Calculated properties

With MACE-MPA-0 (machine-learned potential), we obtain for elemental gallium-I a volume per atom of 20 Å3/atom. Measurements on Ga (Cmce) find a volume of 19.59 Å³/atom (diffraction). With r2SCAN, we obtain for elemental tantalum [Im-3m, no. 229] (P = 12 GPa) a volume per atom of 17 Å3/atom. When Ta (Im-3m) at ambient pressure is measured, the volume is 18.01 Å³/atom (diffraction). Calculations on As2IrReTe2 [P-1, no. 2] with r2SCAN+rVV10 yield a volume per atom of 20 Å3/atom. Calculations on Cu2Se3Si [Cc, no. 9] with r2SCAN+rVV10 yield a volume per atom of 20 Å3/atom. With HSE06, we obtain for potassium tetracyanopalladate [P-1, no. 2] a volume per atom of 23 Å3/atom. As measured, K2Pd(CN)4 (P21/c) has a volume of 20.44 Å³/atom (diffraction). With r2SCAN, we obtain for MoBeB [Pmmm] a volume per atom of 9 Å3/atom. Calculations on Os3Rh2V [P-62m, no. 189] with r2SCAN yield a volume per atom of 14 Å3/atom. Calculations on F6TiTl2 [P-3m1, no. 164] with r2SCAN+rVV10 yield a volume per atom of 16 Å3/atom. With HSEsol, we obtain for Al2MgSe4 [P3m1, no. 156] a volume per atom of 23 Å3/atom. Calculations on Ta3Os [Pm-3n] with PBE yield a volume per atom of 17 Å3/atom. Calculations on CO2 [I-42d] with LDA yield a volume per atom of 7 Å3/atom. When CO2 (Pa-3) is measured, the volume is 14.82 Å³/atom (150 K, diffraction). With r2SCAN, we obtain for C4CaN4Se4Zn [P1, no. 1] a volume per atom of 24 Å3/atom.